Computed values

V₂BO₄ [#62] was studied in DFT (r2SCAN), where its ρ_calc equals 4.52 g cm⁻³, its E_hull (compound itself excluded from the hull) equals 11 meV atom⁻¹, its E_coh equals 6.41 eV per atom and its density of states at the Fermi level equals 0.21 per eV per atom.
Within DFT (r2SCAN), C15 Ni₂Ca is found to have an enthalpy of formation of -0.12 eV per atom.
Within DFT (PBEsol), fcc La [Fm-3m] is found to have a polarization-averaged intraband plasma energy of 5.888 eV and a direction-averaged ρλ of 7.238 10⁻¹⁶ Ω m².
Within RPBE, LiHf₂ [#139] is found to have an enthalpy of formation of 0.15 eV per atom.
Fe₂MnCr₂B₂ [#38] was studied in DFT (r2SCAN), where its ρ_calc equals 6.94 g cm⁻³, its E_hull (compound itself excluded from the hull) equals 57 meV atom⁻¹, its E_coh equals 4.76 eV per atom and its density of states at the Fermi level equals 0.49 per eV per atom.
BaSiF₆ [#166] was studied in DFT (r2SCAN), where its bulk elastic modulus equals 63 GPa.
HfPt₂O₆ [#162] was studied in r2SCAN+rVV10, where its net spin moment equals 0.00 μ_B/atom.
Mg3S2Se [I-4m2] was studied in DFT (PBEsol), where its lowest q = 0 optical phonon frequency ν_opt (minus sign if imaginary) equals 80.36 cm-1, its orientation-averaged phonon thermal conductivity at room temperature equals 12.91 W m-1 K-1, its lattice contribution to the thermal conductivity normal to the c axis at room temperature equals 14.82 W m-1 K-1 and its κl,avg (300 K, no isotope scattering) equals 13.51 W m-1 K-1.
Al₃TiRu₄ [#229] was studied in MACE-MPA-0 (machine-learned potential), where its bulk elastic modulus equals 189 GPa.
ThLi₂Cl₆ [#12] was studied in r2SCAN+rVV10, where its ρ_calc equals 3.43 g cm⁻³, its E_hull (compound itself excluded from the hull) equals 56 meV atom⁻¹ and its E_coh equals 4.27 eV per atom.
CrSc₃O₆ [#148] was studied in r2SCAN+U (remark: the magnetic order is undecided), where its largest atomic magnetic moment equals 2.46 Bohr magnetons, its magnetisation μ0M equals 0.31 T and its energetic preference for ferromagnetism over the lowest-lying alternative ordering equals 0.0 meV per magnetic atom.
rock-salt MnO (u: 6.8, double counting: following, kelvin: 600) was studied in PBEsol+DMFT at 600 K with U = 6.8 eV, paramagnetic, where its paramagnetic DMFT band gap equals 3.0 eV, its largest screened local moment along one axis from paramagnetic DMFT equals 4.8 Bohr magnetons and its max. local √⟨m_z²⟩ (DMFT) equals 4.86 Bohr magnetons. Measurements on MnO (manganosite, Fm-3m) find a band gap of 3.6 eV.
Within HSEsol, YBaLiP₂ [#119] is found to have a calculated smallest direct band-gap energy Eg,dir of 1.21 eV and a ρ_calc of 3.91 g cm⁻³.
AlLiSi [#129] was studied in DFT (r2SCAN), where its net spin moment equals 0.00 μ_B/atom.
Ti₃Ag [#139] was studied in AM05, where its volume per atom equals 16.4 Å3/atom. Experiment gives Ti3Ag (P4/mmm) a volume of 17.31 Å³/atom (diffraction).
Within the RPA on the volume (on PBEsol's orbitals), SnLi₈O₆ [#148] is found to have a RPA atomic volume of 8.75 Å3/atom. Experiment gives it a volume of 8.77 Å³/atom (diffraction).